First-principles data

Within DFT (r2SCAN), Ag₂MgGaS₄ [I4̄] (remark: metallic, and in good metals electrons carry most of the heat) is found to have a bulk modulus divided by modulus of rigidity of 5.14, a longitudinal wave speed cL of 4.40 km s⁻¹, a transverse elastic wave velocity vt of 1.73 km s⁻¹, a Debye sound velocity vD of 1.96 km s⁻¹, a Debye temperature (ΘD) of 207 K and a κL,min of 0.55 W m-1 K-1.
Within DFT-PBEsol, cubic NaWO₃(310) is found to have a work function Φ of 3.92 eV.
Rb₅Pu₃O₁₂ [P6̄2m] was studied in DFT (r2SCAN), where its NN Pu–O separation equals 1.85 Å and its NN Rb–O separation equals 2.87 Å.
ScOF [P4₁2₁2] was studied in hybrid DFT (HSE06), where its calculated band gap equals 6.14 eV.
A self-localized electron in ZrMo₂O₈ [C2/m] was studied in r2SCAN+rVV10, where its self-trapping energy equals 0.34 eV, its depth of the level below the bottom of the conduction band equals 1.34 eV and its distortion energy E_dist equals 1.00 eV.
NiPt [P2/m] was studied in DFT (r2SCAN), where its Ni-projected spin moment magnitude from a calculation with spin-orbit coupling equals 0.94 μB, its Pt-projected spin moment magnitude from a calculation with spin-orbit coupling equals 0.29 μB and its net spin magnetic moment including spin–orbit interaction equals 1.15 μB per formula unit.
alpha-AlF3 [R-3c] was studied in DFT (r2SCAN), where its bandgap pressure coefficient αP equals 159 meV/GPa, its calculated bandgap volume deformation potential αV equals -6.11 eV, its calculated derivative of the smallest direct gap with respect to ln V equals -6.11 eV and its bulk modulus under hydrostatic loading equals 38.5 GPa. In experiments on it, the bulk modulus is 53.06 GPa (powder, 295 K, diamond-anvil X-ray diffraction).
Within hybrid DFT (HSE06), Ga₃Al₂P₂As₃ [R3m] is found to have a calculated band gap of 1.89 eV.
MoSb2Se [P21/c] was studied in DFT (r2SCAN), where its ε″ (interband, 0.5 eV) equals 19, its ε″ (interband, 0.75 eV) equals 7.3, its ε″ (interband, 1 eV) equals 4.3, its ε″ (interband, 1.25 eV) equals 7.9, its ε″ (interband, 1.5 eV) equals 11 and its ε″ (interband, 2 eV) equals 17.
Within hybrid DFT (HSE06), Ge₄Se₃S(100) [Pmn2₁] (outermost layer Ge₂SeS, subsurface Ge₂Se₂, from the bulk band edges) is found to have a CBM depth below vacuum of 3.50 eV.
Within DFT (r2SCAN), Ba3Cu2PuO9 [C2/m] is found to have a VB1–VB2 splitting in the spin channel of the VBM of 0.18 eV.
C₇H₇Cl₂CuN₇ [P1̄] was studied in r2SCAN+rVV10, where its electron density-of-states effective mass equals 11 m0, its conduction-band effective DOS at 300 K equals 8.9e+20 cm^-3, its energy of the next same-spin conduction band above the lowest conduction band equals 0.00 eV, its opposite-spin CB edge relative to the overall CB minimum equals 2.06 eV, its hole mass equals 9.4 m0 and its mdh* equals 4.9 m0.
Ge3Sb2O9 [P63/m] was studied in r2SCAN+rVV10, where its energy offset between the first and second valence bands equals 0.40 eV.
SbTeI [C2/m] (at a temperature of 300 K) was studied in r2SCAN+rVV10, where its median velocity of phonons carrying heat along the best-conducting direction equals 1.2 km s⁻¹ and its κ-weighted median phonon lifetime for transport along the most conductive direction equals 7.7 ps.
Within DFT-PBEsol, Fr2NbSeICl4 [I4mm] is found to have a formation enthalpy of -1.49 eV atom⁻¹.
Within DFT (r2SCAN), Sc₅Cu₂Te [I4/mcm] is found to have a Fermi-level density of states of 0.42 per eV per atom.
A Hf–F defect pair (Hf_Si–Fᵢ) in alpha-quartz SiO₂ was studied in hybrid DFT (HSE06) (remark: Hf_Si–F_i(+1) can rearrange into a lower defect; the host may rearrange around Hf_Si–F_i(0); Hf_Si–F_i can rearrange into a lower defect; the host may rearrange around Hf_Si–F_i(+1)), where its (+1/0) charge transition level above the VBM equals 0.80 eV and its (+1/0) charge transition level below the CBM equals 6.98 eV.
AgZnGaTe₃ [Cm] (at a temperature of 300 K) was studied in r2SCAN+rVV10, where its 50% thermal conductivity accumulation frequency equals 25 1/cm and its 90% thermal conductivity accumulation frequency equals 73 1/cm.
Ca₂Rh₅B₂Bi [P4/mbm] was studied in DFT (r2SCAN), where its average Bader volume of Ca equals 11.7 Å^3, its average Bader volume of Rh equals 18.1 Å^3, its average Bader volume of B equals 8.1 Å^3 and its average Bader volume of Bi equals 21.4 Å^3.
RhSnCl₅ [P2₁2₁2₁] was studied in DFT (r2SCAN), where its formation enthalpy equals -0.99 eV atom⁻¹.
Within r2SCAN+rVV10, In₃SbS₂ [Pmn2₁] is found to have a calculated density of 5.98 g/cm³.
Within DFT (r2SCAN), Ti₃SiC₂/AlGaN₂(101̄0) is found to have a γ_int of -1.13 J m-2.
BaSrNF [R3m] was studied in DFT (r2SCAN), where its total (electronic + ionic) dielectric constant equals 20.2.
Within r2SCAN+rVV10, KBa2P5 [Cmc21] is found to have a nearest-neighbour P–P distance of 2.21 Å, a NN Ba–P separation of 3.22 Å and a NN K–P separation of 3.37 Å.
Ba₃PbMgUO₉ [P4/nmm] was studied in DFT (r2SCAN), where its net spin moment equals 0.00 μ_B/atom.
Y2TeO6 [P321] was studied in hybrid DFT (HSE06), where its calculated minimum direct band gap equals 5.32 eV, its calculated Eg (with SOC) equals 5.20 eV and its calculated direct gap Eg,dir with spin-orbit coupling included equals 5.32 eV.
Within hybrid DFT (HSE06), C on N's site next to Ge on Al's site in wurtzite AlN [P63mc] is found to have a metastable (−1/−2) charge transition level above the VBM of 5.02 eV and a metastable (−1/−2) charge transition level below the CBM of 0.58 eV.
Sr₆PdBi₂ [P6̄2m] was studied in r2SCAN+rVV10, where its ρ × λ (worst axis) equals 423 ×10⁻¹⁶ Ω m² and its spin polarization of the current equals 5 %.
Within DFT (r2SCAN), CeIr₂ [Fd3̄m] is found to have a Ce magnetic moment of 0.36 μB and an Ir magnetic moment of -0.03 μB.
Fe₃Si₅ [I4/mcm] was studied in DFT (r2SCAN), where its calculated density equals 5.46 g/cm³, its formation energy ΔEcp relative to the most competing phases equals 492 meV/atom, its atomisation energy per atom equals 4.46 eV atom⁻¹ and its density of states at the Fermi level equals 0.49 per eV per atom.
Within the study of doping limits (r2SCAN+rVV10, against HSE06's band edges), Mg₃Te₂Se [Cc] is found to have an n-type doping limit below the conduction band minimum of -0.29 eV, a p-type dopability limit above the valence band edge of 0.33 eV and a lesser of the p-type doping limit above EV and the n-type doping limit below EC of -0.29 eV.
Within r2SCAN+rVV10 with HSE06 band edges, Fm3̄m Ar(100) covered by P6₃/mmc V₂AlC(0001) (remark: this method failed a lab check: a barrier's change between two metals on one substrate) is found to have a Schottky barrier Φn of 3.57 eV and a Schottky barrier Φp of 6.84 eV.